Calculated properties

Br1 O1 Sb1 (C2/m, no. 12) was studied in r2SCAN+rVV10, where its CBM effective mass equals 0.46 mₑ. Within SCAN, the zinc gallium selenide ZnGa$_2$Se$_4$ (Fd$\bar{3}$m, no. 227) is found to have a CBM effective mass of 0.06 mₑ. the copper mercury palladium oxide CuHgPdO$_4$ (Imma, no. 74) was studied in DFT (r2SCAN), where its CBM effective mass equals 0.44 mₑ. Within WC, the silver sodium tin iodide AgNaSn$_2$I$_6$ (R3, no. 146) is found to have a CBM effective mass of 0.52 mₑ. SnGeSe2 (P21/m) was studied in r2SCAN+rVV10, where its CBM effective mass equals 0.34 mₑ. Within r2SCAN+rVV10, the francium protactinium oxide Fr$_5$PaO$_5$ (C2/m, no. 12) is found to have a CBM effective mass of 0.48 mₑ. Within DFT-PBEsol, the tin gallium sulfide SnGa$_4$S$_7$ (Pc, no. 7) (biaxially strained by +2% in the (001) plane, cell otherwise fixed) is found to have a CBM effective mass of 0.34 mₑ. LiAlS2 (R-3m) was studied in DFT (r2SCAN), where its CBM effective mass equals 0.52 mₑ. the sodium barium arsenide Na$_4$BaAs$_2$ (R$\bar{3}$m, no. 166) was studied in AM05, where its CBM effective mass equals 0.08 mₑ. Within DFT (r2SCAN), Ca1 Mg1 O7 Si2 Sr1 (P2$_1$, no. 4) is found to have a CBM effective mass of 0.48 mₑ. Within r2SCAN+U, Al2 Ni1 O6 Te1 (C2/c, no. 15) is found to have a CBM effective mass of 1.80 mₑ. Al2 As1 S4 (P4/nnc, no. 126) was studied in DFT (r2SCAN), where its CBM effective mass equals 2.80 mₑ. Within DFT (r2SCAN), the copper indium sulfide CuIn$_5$S$_8$ (P$\bar{4}$2m, no. 111) is found to have a CBM effective mass of 0.21 mₑ. Experiment gives CuIn5S8 (alloy, Fd-3m) an electron mass of 0.2 m_e (fit to temperature-dependent Hall data). Mg3 O2 Se1 (Cmc2$_1$, no. 36) was studied in BLYP, where its CBM effective mass equals 0.23 mₑ. Within DFT (r2SCAN), the strontium tin vanadium oxide SrSnV$_2$O$_8$ (P$\bar{3}$m1, no. 164) is found to have a CBM effective mass of 3.20 mₑ. Mg6 S1 Se2 Te3 (Pm, no. 6) was studied in DFT (LDA), where its CBM effective mass equals 0.17 mₑ. the strontium tantalum molybdenum oxide Sr$_2$TaMoO$_6$ (P2$_1$/c, no. 14) was studied in r2SCAN+U, where its CBM effective mass equals 0.75 mₑ. C$_{16}$H$_8$Br$_2$O$_4$ (C2/c, no. 15) was studied in r2SCAN+rVV10, where its CBM effective mass equals 3.70 mₑ. Within r2SCAN+rVV10, C$_6$H$_4$N$_2$O$_4$ (P2$_1$/c, no. 14) is found to have a CBM effective mass of 3.00 mₑ. Cu1 Gd3 S7 Si1 (P6$_3$, no. 173) was studied in DFT (r2SCAN), where its CBM effective mass equals 1.20 mₑ. Within r2SCAN+U+rVV10, the thallium barium manganese chloride TlBaMnCl$_5$ (C2/c, no. 15) is found to have a CBM effective mass of 2.20 mₑ. Cd1 Ge1 Hg1 Se4 (I$\bar{4}$, no. 82) was studied in r2SCAN+rVV10, where its CBM effective mass equals 0.13 mₑ. AgSbS2 (Pnma) (+1% biaxial strain in the (010) plane, other dimensions held) was studied in DFT-PBEsol (remark: doubtful), where its CBM effective mass equals 0.33 mₑ. Within DFT (r2SCAN), Ca3YRhO6 (R-3c) is found to have a CBM effective mass of 5.00 mₑ. C$_{17}$H$_{18}$Br$_2$N$_2$O (C2/c, no. 15) was studied in r2SCAN+rVV10, where its CBM effective mass equals 2.40 mₑ. C14H10Br2 (P21/c) (at 1 GPa) was studied in DFT (r2SCAN), where its CBM effective mass equals 2.70 mₑ. Within DFT (r2SCAN), As3 Cd2 I1 (C2/c, no. 15) (+1% equibiaxial strain in (010)) is found to have a CBM effective mass of 0.27 mₑ. Within DFT (r2SCAN), the potassium sodium cerium oxide K$_2$Na$_2$CeO$_4$ (C2/m, no. 12) is found to have a CBM effective mass of 35.00 mₑ. CdGeO$_3$ ilmenite (R$\bar{3}$, no. 148) was studied in DFT (r2SCAN), where its CBM effective mass equals 0.23 mₑ. Within r2SCAN+U, Bi2FeCrO6 (R3) is found to have a CBM effective mass of 8.70 mₑ. Within DFT (r2SCAN), N7 Si4 Sr1 Tm1 (P6$_3$mc, no. 186) is found to have a CBM effective mass of 0.50 mₑ. the potassium oxide KO (Cmce, no. 64) was studied in DFT (r2SCAN), where its CBM effective mass equals 1.01 mₑ.